In the laboratory, Dy2TeO2 (I4/mmm, Z = 2, diffraction) shows a conventional cell volume of 190.9 Å³. In the laboratory, TiC (NaCl type, Fm-3m, 8 atoms per cell, bulk) shows a conventional cell volume of 81.04 Å³. According to lab measurements, Pr2Mn3Cu9As7 (P-6, Z = 1, 173 K, diffraction) has a conventional cell volume of 338.7 Å³. In the laboratory, C7H4Br (C2/c, Z = 8, 223 K, diffraction) shows a conventional cell volume of 1104 Å³. According to lab measurements, EuIr2 (C15 Laves phase (Cu2Mg type), Fd-3m, Z = 8) has a conventional cell volume of 433.1 Å³. According to lab measurements, YP3O9 (R-3, hexagonal axes, Z = 24, diffraction) has a conventional cell volume of 4662 Å³. In the laboratory, YBa2Cu3O6 (tetragonal, P4/mmm, 12 atoms per cell, 296 K, neutron powder diffraction) shows a conventional cell volume of 176 Å³. In the laboratory, Ta3Se12I (P4/mnc, Z = 4, single crystal, 300 K, single-crystal X-ray diffraction) shows a conventional cell volume of 1708 Å³.